Calculations on HfVGe (space group I4/mmm) with r2SCAN yield a ΔHf of -0.69 eV atom⁻¹. With HSE06, we obtain for Ag2ZnSnS3Te (space group Cm) a ΔHf of -0.43 eV atom⁻¹. With PET-OMat-S (machine-learned potential), we obtain for La2Pt8NiPd (space group P-6m2) a ΔHf of -0.73 eV atom⁻¹. In experiments on IrGe (Pnma), the formation enthalpy is -66.2 kJ/mol, or -0.343 eV per atom (by direct synthesis calorimetry). Calculations on IrGe (space group P213) with MS1 yield a ΔHf of -0.18 eV atom⁻¹.